| Formula | Space group | Case | Theory | Remark | Bulk modulus [GPa] | lab value |
|---|---|---|---|---|---|---|
| Li2AgPb | F-43m | - | r2SCAN meta-GGA | - | 45 | - |
| ScOF | R-3m | - | GGA-PBEsol | - | 156 | - |
| NaCl-type YbSe | - | - | r2SCAN meta-GGA | - | 56 | bulk modulus 61 GPa (powder, high-pressure X-ray diffraction) |
| La4B2O5 | C2/m | - | SevenNet-l3i5 (machine-learned potential) | - | 108 | - |
| Bi2OSe2 | No. 129 | - | r2SCAN+rVV10 | - | 65 | - |
| quadruple perovskite Mn4Cu3CaO12 | - | - | r2SCAN meta-GGA | - | 232 | - |
| Ca5(BO3)3F | Cm | - | r2SCAN meta-GGA | - | 96 | - |
| Cd4SeS3 | No. 31 | - | r2SCAN meta-GGA | - | 58 | - |
| Ni4PdMn | No. 216 | - | r2SCAN meta-GGA | doubtful | 181 | - |
| Fe4Ba3O12 | No. 229 | - | r2SCAN meta-GGA | - | 145 | - |
| Mg2V3O8 | C2/m | - | r2SCAN+U | - | 148 | - |
| FeMnBaF7 | No. 14 | - | r2SCAN+U | - | 58 | - |
| CuSr2F7 | No. 15 | - | r2SCAN meta-GGA | - | 36 | - |
| ZrBe2GeN4 | No. 121 | - | r2SCAN meta-GGA | - | 175 | - |
| PtY3Ge3 | No. 12 | - | r2SCAN meta-GGA | - | 97 | - |
| CsCl-type RuYb | - | - | r2SCAN meta-GGA | - | 118 | - |
| HfMgH4 | No. 166 | - | GGA-PBEsol | - | 101 | - |
| NbTaTi2 | No. 11 | superlattice with a 2 + 2 repeat | GGA-PBEsol | - | 149 | - |
| Pd2ZrMg | No. 123 | - | SevenNet-l3i5 (machine-learned potential) | - | 97 | - |
| AlMn6Ti4Ge | No. 166 | - | r2SCAN meta-GGA | - | 85 | - |
| BaBr2·H2O | No. 62 | - | r2SCAN meta-GGA | - | 26 | - |
| C6H6I2N2O | No. 2 | - | r2SCAN+rVV10 | - | 15 | - |
| ZnPdPtZr | No. 216 | - | HSE03 | - | 164 | - |
| SnRhCuSe4 | No. 74 | - | r2SCAN meta-GGA | - | 79 | - |
| EuCu3Mn4O12 | Im-3 | - | r2SCAN+U | - | 214 | - |
| Os4LaB4 | No. 86 | - | r2SCAN meta-GGA | - | 267 | - |
| MgNaF3 | No. 62 | - | r2SCAN meta-GGA | - | 78 | bulk modulus 75.7 GPa (orthorhombic perovskite, single crystal, 298 K, adiabatic) |
| WMoS6 | No. 103 | - | rVV10 | - | 36 | - |
| V2LuK2RbO8 | No. 164 | - | r2SCAN meta-GGA | - | 54 | - |
| CaHfV2O8 | I-4m2 | - | r2SCAN meta-GGA | - | 152 | - |
| Al5IrMg | No. 123 | - | r2SCAN meta-GGA | - | 102 | - |
| Mg4Ca | No. 71 | - | r2SCAN meta-GGA | - | 32 | - |